First-principles data

TmMoO4F [P21/c] by r2SCAN → G 44.8 GPa, elastic modulus (E) 117 GPa, negative ratio of transverse to axial strain 0.30, density 6.15 g/cm3, bulk modulus −V(∂P/∂V) 99.7 GPa, AU 0.10
HoCo2Ge2 [I4/mmm] by r2SCAN → Ho 5d electron count per atom (filled states) 2.2, DOS-weighted average of E − EF over occupied Ho 5d states -2.92 eV, Co 3d electron count per atom (filled states) 8.0, DOS-weighted average of E − EF over occupied Co 3d states -1.92 eV, Ge 4s electron count per atom (filled states) 1.3, DOS-weighted average of E − EF over occupied Ge 4s states -9.48 eV
Au2CuCa5 [#55] by r2SCAN → Cu-site Vzz -2.67 ×10²¹ V/m², (Vxx − Vyy)/Vzz at the Cu site 0.78, absolute value of eQV_zz/h at the copper nucleus 14.2 MHz, highest pure quadrupole resonance frequency of copper 7.79 MHz
GaIn2Pd4La [#166] by r2SCAN → ρλ along the worst axis 27.5 ×10⁻¹⁶ Ω m²
Ti2GaAl3 [R-3m], on the lattice of Hf2GaAl3 by HSE06 → VRH shear modulus G 76.76 GPa, Young's modulus E in the Hill approximation 176.0 GPa, second-order elastic constant C11 186.3 GPa, second-order elastic constant C12 30.38 GPa, second-order elastic constant C13 33.15 GPa, second-order elastic constant C33 181.2 GPa
CoIrHfSc [#216], neutral antisite Ir on the Hf sublattice (IrHf), supercell of 32 atoms by PBEsol+DMFT → largest long-lived d-shell local moment in the paramagnetic state 0.731 μ_B, largest instantaneous d-shell moment m_inst 1.545 μ_B
Ag5Au2Zn4 [C2/m] by r2SCAN → DOS at the Fermi level 0.24 per eV per atom
yttrium orthoborate [#167] by HSE06 → calculated energy band gap 7.05 eV
Ti5LaSr4O15 [#12] by r2SCAN+U → compression modulus 190 GPa
Sn2WO5 [P21/c], neutral O vacancy, site 4e at 0.31 0.11 0.65, O-rich by r2SCAN+rVV10 → ΔEf 4.74 eV
CuPt-ordered Ga2AsP [R3m], at 300 K by r2SCAN → phonon frequency below which 50% of the heat is carried 58 cm⁻¹, phonon frequency below which 90% of the heat is carried 115 cm⁻¹
Hf3VIr12 [P4/mmm] by r2SCAN → mean Bader atomic volume of hafnium 10.8 Å³, mean Bader atomic volume of vanadium 8.5 Å³, mean Bader atomic volume of iridium 16.5 Å³
Ni12La18O41 [#8] by r2SCAN+U → calculated energy band gap 0.61 eV
K4U3NbO12 [Im-3m] by r2SCAN+U → absolute value of the spin moment μS at the U site (SOC included) 0.84 μ_B
Al2CaBa2O6 [#166], temperature: 600 by Boltzmann equation in PET-MAD, on a structure that the potential relaxed and DFT didn't → average lattice thermal conductivity at 600 K from the Boltzmann transport equation with a machine-learned potential 1.31 W/mK, BTE-calculated κ_latt in the direction of easiest heat flow at 600 K (ML interatomic potential) 1.40 W/mK, κL along the lowest-κ direction at 600 K (MLIP, BTE) 1.13 W/mK, anisotropy factor κ_lat(max)/κ_lat(min) at T = 600 K from the BTE with MLIP force constants 1.24, κL,avg (600 K, isotopically pure, BTE, MLIP) 1.31 W/mK, average phonon broadening relative to mode frequency at 600 K from the BTE with a machine-learning force field 7.10 %
CdAgMgY [#216] by r2SCAN → imaginary part of the dielectric constant due to interband transitions at 0.5 eV 44, imaginary part of the dielectric constant due to interband transitions at 0.75 eV 42, imaginary part of the dielectric constant due to interband transitions at 1 eV 29, imaginary part of the dielectric constant due to interband transitions at 1.25 eV 23, imaginary part of the dielectric constant due to interband transitions at 1.5 eV 17, imaginary part of the dielectric constant due to interband transitions at 2 eV 6.3
a-SiAlTaOx (Si:Al:Ta = 75:13:12) by HSE06 (remark: a learned potential made the glass) → calculated energy gap including band tails 4.959 eV
MgCaSrSi2O7 [#4] by r2SCAN → main Raman peak position 906 cm⁻¹, percentage contribution of the strongest mode to the total integrated Raman intensity 30, scattering efficiency of the most intense Raman band 24 ×10⁻⁹ per cm per sr, Raman scattering efficiency dS/dΩ summed over all modes 80 ×10⁻⁹ per cm per sr, mean ε∞ 2.73
zirconium(IV) telluride [#166] by r2SCAN+D3(BJ) → formation enthalpy -1.05 eV/atom [experimental value: ZrTe2 (P-3m1): formation enthalpy -294.1 kJ/mol, or -1.016 eV/atom (powder, 298.15 K, fluorine combustion calorimetry)]
InTlF6 [#31], carriers: electrons by full matrix elements in PBEsol, on HSE06's bands → μe from full e–ph matrix elements 49 cm²/Vs
neptunium(III) iodide, nanosheet by HISS → ionization energy 6.47 eV
SrMgPaN3 [P21/m] by r2SCAN → absolute value of eQV_zz/h at the magnesium nucleus 17.8 MHz, highest pure quadrupole resonance frequency of magnesium 5.09 MHz, Pa-site Vzz 52.7 ×10²¹ V/m², (Vxx − Vyy)/Vzz at the Pa site 0.67
ZrTi2Sr3O9 [#164] by r2SCAN → lowest zone-centre optic mode frequency (negative when imaginary) 43.97 cm⁻¹, mean clamped-ion dielectric constant 5.059, n_avg (long-wavelength limit, mean over directions) 2.249, signed birefringence (nε − nω) -0.003
BaSrMgP2 [Cmc21] by r2SCAN + spin-orbit coupling → undoped Seebeck coefficient at 900 K in the density-of-states scattering model -678 μV/K